formula & symmetry & system & theory & remark & result & observed \\
\hline
amorphous In64Zn21Ga9Sn6 oxide & - & - & r²SCAN+rVV10 & a learned potential made the glass; this method failed its lab check; its conductivities tend to be low & Allen-Feldman thermal conductivity (100 K) 0.465 W/(m K); Allen-Feldman thermal conductivity (150 K) 0.609 W/(m K); Allen-Feldman thermal conductivity (200 K) 0.706 W/(m K); Allen-Feldman thermal conductivity (250 K) 0.772 W/(m K); Allen-Feldman thermal conductivity (400 K) 0.870 W/(m K); Allen-Feldman thermal conductivity (500 K) 0.898 W/(m K) & - \\
Ba2Ag3ZnSb4 & P-4m2 & - & r²SCAN+rVV10 & - & formation energy -0.58 eV per atom & - \\
SrNi2Ir & R-3m & - & r2SCAN & - & plasma frequency 3.22 eV; rms Fermi velocity 2.24 ×10⁵ m/s; resistivity times mean free path 18.0 ×10⁻¹⁶ Ω m²; lowest plasma frequency 1.66 eV; highest plasma frequency 3.76 eV; resistivity times mean free path along best axis 12.8 ×10⁻¹⁶ Ω m² & - \\
K2Nd2US6 & C2/m & - & r²SCAN+rVV10 & - & distance to the next valence band of its spin 0.05 eV & - \\
C8H8Cu2N8 & P21/c & Si on N's site, site 4e at 0.32 0.04 0.6, in equilibrium with the phases into which the crystal would decompose & r²SCAN+rVV10 with HSE06 band edges & - & formation energy with Fermi level at valence band top (charge +1) 3.51 eV; formation energy with Fermi level at valence band top (charge 0) 4.48 eV; formation energy with Fermi level at valence band top (charge -1) 6.43 eV & - \\
SrFeGe3 & I4mm & - & r2SCAN & With all its spins parallel, the crystal lies 9.8 meV per spin above this order in r2SCAN, which is far less than in the model. So its spins don't follow the model, and none of these values can be relied on & Neel temperature 270 K; mean field temperature 312 K; Curie Weiss temperature -219 K; magnon bandwidth 88 meV; fastest magnon speed 48 km/s; slowest magnon speed 38 km/s & - \\
La2Y & P-3m1 & - & r2SCAN & - & formation energy 0.02 eV per atom & - \\
Fe2Nb5VSe20 & Pm & - & r²SCAN+rVV10 & - & nearest neighbours (Se–Se) 2.35 Å; nearest neighbours (Fe–Se) 2.42 Å; nearest neighbours (V–Se) 2.44 Å; nearest neighbours (Nb–Se) 2.47 Å & - \\
BaRu2Si2 & I4/mmm & - & r2SCAN & - & mean interband ε2 from 800 to 2500 nm 15 & - \\
Co2NiAg3 & P3m1 & +1% biaxial strain in the (0001) plane & PBEsol & - & strain normal to the (0001) plane -0.730 % & - \\
Ti2PtSi2 & C2/m & - & r2SCAN & - & interband ε2 (3 eV) 14; interband ε2 (5 eV) 11 & - \\
HoNi2Si2 & I4/mmm & - & r2SCAN & - & volume 14.6 Å³ per atom & volume = 14.77 Å³/atom (diffraction) \\
LiCa2InCl6 & R3 & - & r²SCAN+rVV10 & - & electron mass (in the ab plane) 1.4 m_e; electron mass (along c) 0.82 m_e & - \\
In4Sn3O12 & P1 & In on the Sn site (In(Sn)), position 1a, x/a = 0.26, y/b = 0.08, z/c = 0.54 & r²SCAN with HSE06 band edges & - & zero phonon line (electron capture at charge 0) 1.81 eV; relaxation energy (electron capture at charge 0) 1.05 eV; mean phonon energy (electron capture at charge 0) 47 meV; lower bound on the Huang Rhys factor (electron capture at charge 0) 22.3; classical barrier to nonradiative capture (electron capture at charge 0) 0.14 eV; emission peak if radiative (electron capture at charge 0) 0.76 eV & - \\
Rb3Li2F5 & I4/mmm & - & r2SCAN & - & volume 16.1 Å³ per atom & - \\
W3B & Cmcm & - & r2SCAN & - & bulk modulus 333 GPa & - \\
Ba2GeAs2 & P21/c & - & r²SCAN+rVV10 & - & elastic constant (C44) 19.8 GPa; elastic constant (C55) 22.2 GPa; elastic constant (C66) 30.4 GPa; elastic constant (C15) 4.5 GPa; elastic constant (C25) -7.8 GPa; elastic constant (C35) 8.7 GPa & - \\
CaCu2F12 & P-4m2 & - & r²SCAN+rVV10 & - & layer thickness between outermost nuclei 7.04 Å; layer strain when freed -7.3 %; layer spacing in the crystal 6.09 Å; shortest contact between layers 2.59 Å & - \\
Rb3NiO2 & P41212 & - & r2SCAN & - & quadrupole coupling size (O) 2.59 MHz; highest NQR line (O) 0.769 MHz & - \\
Cs2KGaP2 & Ibam & - & r²SCAN+rVV10 & - & field gradient Vzz (P) -6.34 ×10²¹ V/m²; field gradient's asymmetry (P) 0.31 & - \\
CdSnAsP & I212121 & Sn on the Cd site (Sn(Cd)), growth conditions giving the lowest defect formation energy & r²SCAN+rVV10 with HSE06 band edges & further charges may be stable & formation energy with Fermi level in mid gap 0.27 eV & - \\
beta-SeO2 & Pmc21 & at 300 K & r²SCAN+rVV10 & - & median speed (heat carriers along the worst direction) 1.3 km/s & - \\
a-Si0.8Ta0.2O1.53N0.38/GaSb interface & - & - & r²SCAN with hybrid band edges & a learned potential made the glass; this method failed its lab check & electron barrier 2.53 eV; hole barrier 3.318 eV & - \\
La2RhIr3Si4 & P-4m2 & - & r2SCAN & - & elastic constant (C11) 302 GPa; elastic constant (C12) 126 GPa; elastic constant (C13) 88.6 GPa; elastic constant (C33) 184 GPa; elastic constant (C44) 113 GPa; elastic constant (C66) 141 GPa & - \\